Formula  Symmetry  System  Method  Remark  Magnetization M [μB per atom]  lab value
Tl2Co3AcF12  R-3, no. 148  -  r2SCAN+U  -  0.6  -
La2YAg  P4mm, no. 99  -  r²SCAN  -  0.0  -
Fe3Ni2  P4/mmm  -0.8% uniaxial strain along [100]  r²SCAN  -  2.0  unstrained Fe0.6Ni0.4 (alloy, Fm-3m): saturation moment per atom = 1.78 μB (magnetisation)
CsCu3TiSe4  P2, no. 3  -  r²SCAN  -  0.0  -
Ba6Ge2ON  Fm-3m  -  r2SCAN+rVV10  -  0.0  -
MnFe6Ge  P-6m2, no. 187  +3.6% uniaxial strain parallel to [11-20]  HSE  -  2.6  -
Y2Sc2Tl2O  I4/mmm, no. 139  -  HSE  -  0.0  -
CsPa3O2N4  P-3m1  -  r²SCAN  -  0.0  -
Ti6Bi2P  P-62m, no. 189  -  r²SCAN  -  0.0  -
ferroelectric LiNbO3  -  -  HSE  -  0.0  -
Tl2Hg2ZnS4  C2/c, no. 15  -  r2SCAN+rVV10  -  0.0  -
Ba2CoOsO6  Fm-3m, no. 225  -  PBEsol+SOC  not the ground state  0.4  -